First-principles data

Ti₃CuN [P6₃/mmc], on the lattice of Ti3AuN by PBEsol -> density of states within about 0.2 eV of the Fermi energy 0.864 states/eV per atom
Mg₃Co₂P₂ [Cmcm] by r²SCAN -> real permittivity ε′ at 633 nm 1.0, imaginary part of the dielectric function at 633 nm 13
Rb₂PbHfS₄ [C2/c] by r2SCAN+rVV10 -> average Bader volume per Rb atom 26.7 Å3, average Bader volume per Pb atom 24.6 Å3, average Bader volume per Hf atom 12.7 Å3, average Bader volume per S atom 30.4 Å3
CaCu₂ZnAl [Imm2] by r²SCAN -> plasma energy 6.57 eV, rms electron group velocity at E_F 7.26 ×10⁵ m/s, electrical resistivity times electron MFP 9.49 ×10⁻¹⁶ Ω m², ω_p,min 5.85 eV, largest intraband plasma frequency 7.21 eV, ρ_0λ along the best axis 8.22 ×10⁻¹⁶ Ω m²
LaCoGa [Pnma] by r²SCAN -> net spin moment 0.00 Bohr magnetons per atom
molybdenite (moly disulfide) [P6₃/mmc], complex formed by W incorporated on the Mo sublattice and Se incorporated on the S sublattice by HSE06 -> net spin moment at charge 0 0 μB
C₈H₅FO₄ [P2₁/m] by r2SCAN+rVV10 -> hole effective mass at 7° from the normal to the ab plane 1.3 m₀, m* of holes at 7° from the a-axis 9.7 m₀
Mg₂Pd₅Ag [I4/mmm] by r²SCAN (remark: metallic, and in good metals electrons carry most of the heat) -> Pugh's ratio B/G 3.26, longitudinal wave velocity 4.52 km/s, transverse acoustic velocity 2.11 km/s, mean sound speed 2.38 km/s, T_Debye 284 K, κ_ph,min 0.78 W/mK
ErBi2O4I [P4/mmm], at 300 K by r²SCAN -> cubic anharmonic force as a percentage of the harmonic force at classical thermal displacements 15, percentage of the inverse lifetime of heat-carrying phonons due to four-phonon collisions 12, coherence contribution to lattice thermal conductivity in percent 4
Sr₃MoO₆ [R3̄], at 600 K by r²SCAN -> κ_L ∥ a (within one 100 nm grain) 2.2 W/mK, phonon thermal conductivity in the b direction inside one 100 nm grain 2.2 W/mK, lattice thermal conductivity along the c axis within a single 100 nm grain 1.8 W/mK
Nb₅Se₈ [C2/m] by r²SCAN -> net spin moment 0.10 Bohr magnetons per atom
Ba₄Zr₃TiO₁₂ [P4/mmm], at 2 GPa by LDA -> computed bandgap 1.82 eV
Sn3VBr8 [R-3m] by HSE06 -> computed bandgap 2.62 eV
6H-carborundum by HSE06 -> effective mass of electrons 0.55 m₀; vs lab value: electron mass = 0.61 m_e (6H)
YAl7N8 [Cm] by r²SCAN -> density 3.59 g cm⁻³, signed distance to the hull of all other phases (positive above) 154 meV atom⁻¹, cohesion energy 5.75 eV per atom
La₅GaTe₈ [I4̄] by r2SCAN and r2SCAN+rVV10 -> ion-clamped dielectric constant 11.4, ionic part of the relative permittivity 20.6, refractive index (RI) 3.37, n_max − n_min 0.072, sub-bandgap reflectance 0.294, optical polarizability 83.5 Å³ per formula unit
ZrSn₂ [Fddd], dilute V dopant by r²SCAN (remark: it replaces Zr) -> enthalpy of solution at saturation 0.96 eV, ΔV -5.7 Å³ per solute atom, magnetic moment of the solute atom 2.2 μB
BiScO₄ [P2/c], p-type conduction by HSE06 + spin-orbit coupling -> peak relaxation-time-normalized power factor at 300 K 21 ×10¹⁰ W/(m K² s), peak relaxation-time-normalized power factor at 600 K 34 ×10¹⁰ W/(m K² s), peak relaxation-time-normalized power factor at 900 K 38 ×10¹⁰ W/(m K² s)
Sr₂Pt₄As₃ [I4̄m2] by r²SCAN -> total DOS at the Fermi energy calculated with SOC 0.52 per eV per atom
LaPt [Cmcm] by PBE -> lattice parameter along the a axis 3.997 angstrom, lattice parameter b 11.179 angstrom, c 4.579 angstrom; vs lab value: a = 3.974, b = 11.037, c = 4.558 Å (on the paper's own axes)
NdFe₂Si₂ [I4/mmm], elements: metals by r²SCAN -> minimum site-exchange energy of two unlike atoms 2.16 eV
ordered Mg₀.₈Cd₀.₂S [P3m1] by r²SCAN (remark: signs depend on the cell's orientation) -> SHG coefficient d22 -1.41 pm/V, SHG coefficient d31 1.29 pm/V, SHG coefficient d33 -1.00 pm/V
U₃VSb₅ [P6₃/mcm] by r²SCAN -> mean energy of the filled antimony 5s states measured from the Fermi level -9.50 eV, 5p-projected electron count per Sb site in the occupied bands 3.4, mean energy of the filled antimony 5p states measured from the Fermi level -2.83 eV
BaRh₂P₂ [I4/mmm] by r²SCAN -> ω_p 4.3 eV, root-mean-square Fermi velocity 0.47 ×10⁶ m/s, total density of states at E_F (spin up + spin down) 0.63 per eV per atom, λ_ep 0.54, transport electron-phonon coupling constant 0.59, energy below which phonons contribute 50% of the transport coupling constant λ_tr 18 meV